DFT results

According to HSE06, CsPdHCl6 [P-1] has a calculated band gap of 2.25 eV. At the PBEsol level, Sr2CaIn3Bi6 [C2/m] shows an average bond length from Sr to its 12 closest atoms of 3.482 Å and an average bond length from Ca to its 12 closest atoms of 3.438 Å. According to r²SCAN+SOC, ZrNbSi2As2 [P4mm] has an electronic density of states near the Fermi level (within about 0.2 eV) of 0.259 states/eV per atom. According to r2SCAN, Ti2VAg [P4/mmm] has a g(EF) of 0.71 per eV per atom. At the r²SCAN+rVV10 level, C4H5BK2O7 [P2_12_12_1] shows a closest H–O contact distance of 1.00 Å, a closest H–C contact distance of 1.08 Å, a closest C–O contact distance of 1.26 Å, a closest B–O contact distance of 1.37 Å and a closest K–O contact distance of 2.67 Å. At the r²SCAN+rVV10 level, the (0 0 1) surface of CoMnS2 [P-4m2] (S-terminated, with CoMn beneath) shows an outward displacement of the outermost S atoms relative to the slab centre of 0.02 Å. According to r²SCAN+rVV10, Y6AgTe3Se2 [C2/m] has a density of states at the Fermi level with spin-orbit coupling of 0.40 per eV per atom. According to r2SCAN, Ag2GaGeS4 [I-4] has a magnitude of CQ(Ge) of 3.60 MHz, a frequency of the uppermost Ge NQR line of 0.600 MHz, an EFG Vzz (S) of -8.39 ×10²¹ V/m², a sulfur electric field gradient (EFG) asymmetry parameter of 0.95, a magnitude of CQ(S) of 14.1 MHz and a frequency of the uppermost S NQR line of 8.02 MHz. At the r²SCAN+rVV10 level, Rb2PmBiS4 [P2/m] shows an EFG Vzz (Bi) of 3.57 ×10²¹ V/m², a bismuth electric field gradient (EFG) asymmetry parameter of 0.30, a magnitude of CQ(Bi) of 36.5 MHz and a frequency of the uppermost Bi NQR line of 6.03 MHz. According to r2SCAN, Al2SiS [I-42d] has a V/N of 21.6 Å3/atom. At the r2SCAN level, La5Sn3 [P63/mcm] shows a density of states at the Fermi level with spin-orbit coupling of 0.57 per eV per atom. At the r2SCAN level, SrAu6Zn3 [P2_1/c] shows a density of states at the Fermi level with spin-orbit coupling of 0.30 per eV per atom. According to HSE06, As on Li's site in LiAsSe2 [Cc] (remark: further charges may be stable) has an ε(2+/+) − Ev of 1.20 eV, an Ec − ε(2+/+) of 0.09 eV, an ε(+/0) − Ev of 1.26 eV and a donor ionization energy (+/0) of 0.02 eV. According to r²SCAN+U, LiLa2WO6 [P2_1/c] has a largest on-site spin moment (sphere-integrated) of 0.41 μB, an average spin splitting in the highest 1 eV of occupied states of 0.009 eV, an average spin splitting within 1 eV above the conduction band minimum of 0.010 eV and an energy of the most stable non-altermagnetic spin configuration with respect to the most stable altermagnetic one of 0.5 meV per magnetic atom. At the PET-OMat-S (machine-learned potential) level, a neutral missing Mg atom (site 1 of 3) in Mg3Cd3Se4Te2 [P1] (24-atom cell, from the pure elements) shows a formation enthalpy of 4.21 eV. At the HSE06 level, PbSiO4 [I-4] shows a calculated band gap of 3.46 eV. According to PET-MAD-S 1.6 (machine-learned potential), Li3PSe3S [Cm] has a lowest q = 0 optical phonon frequency ν_opt (minus sign if imaginary) of 66.71 1/cm. At the r2SCAN level, Mg5Ag4Ge [P4/mmm] shows a real part of the relative permittivity at 633 nm of -21 and an imaginary part of the dielectric function at 633 nm of 19. According to LDA, LaMnAl6 [P4/mmm] has an electronic density of states near the Fermi level (within about 0.2 eV) of 0.652 states/eV per atom, a spin polarisation of the electronic states near the Fermi level of -38.75 %, a modulus of rigidity (Hill average) of 45.24 GPa, a modulus of elasticity (Hill average) of 115.2 GPa, a second-order elastic constant C11 of 140.5 GPa and a second-order elastic constant C12 of 47.94 GPa. At the HSE06 level, the (100) surface of Ba2CrO3F [P4/nmm] (3.9 Å film) shows a max. atomic spin moment ms of 2.451 μB. According to r2SCAN, Ca3BiRu4O14 [R-3m] has a TCW of -569 K. At the PBEsol level, ordered LaPtSb0.25P0.75 [Imm2] (on the lattice of La4Pt4SbAs3) (remark: without LO-TO splitting) shows a top zone-centre optical mode of 323 1/cm. At the r2SCAN level, the (0 0 1) surface of NaAgF4 [I4/mcm] (terminated by half a layer of Ag, with 2 F beneath, from the bulk band edges) shows a surface electron affinity (EA) of 7.23 eV. At the r²SCAN with HSE06 band edges level, a Mg-for-Li substitution in LiTaO3 (lithium tantalate) [Pnma] (in the growth that favours it most) (remark: further charges may be stable) shows a formation energy at the VBM for charge state +1 of -3.48 eV and a formation energy at the VBM for charge state 0 of 0.75 eV. According to HSE06 + spin-orbit coupling, p-type conduction in La2Bi4O9 [C2] has a peak thermoelectric power factor per relaxation time at 300 K of 8.7 ×10¹⁰ W/(m K² s), a peak thermoelectric power factor per relaxation time at 600 K of 14 ×10¹⁰ W/(m K² s) and a peak thermoelectric power factor per relaxation time at 900 K of 16 ×10¹⁰ W/(m K² s). According to r²SCAN+rVV10, CoFBr [P21/m] (remark: without LO-TO splitting) has a top zone-centre optical mode of 380 1/cm. According to r²SCAN+rVV10 with HSE06 band edges, a N-for-Se substitution in Cs2Ac2ZrSe6 [C2/m] (site 4i at 0.23 0 0.31) has a free-to-bound emission linewidth at 300 K (electron capture in charge state 0) of 0.50 eV. According to r2SCAN, KCa(CO3)F (potassium calcium carbonate fluoride) [P-6m2] has a V/N of 14.2 Å3/atom. Measurements on KCa(CO3)F (P-6m2) find a volume of 14.32 Å³/atom (293 K, diffraction). According to r2SCAN, Ba6PdAg5 [Cmmm] has an ε2^inter(3 eV) of 10 and an ε2^inter(5 eV) of 4.5. According to r²SCAN+rVV10, C13H13F2NO5 [P-1] has an electron effective mass m* of 12.00 m_0. According to r²SCAN+rVV10 with HSE06 band edges, R-3m SrCN2(01-12) on P-3m1 CaMg2As2(0001) has a hole barrier from SrCN2 into CaMg2As2 of -2.98 eV and an electron barrier from CaMg2As2 into SrCN2 of -0.42 eV. At the r²SCAN+U level, Na2BaMn(PO4)2 [P-3m1] shows a magnetic moment of 0.00 μ_B/atom.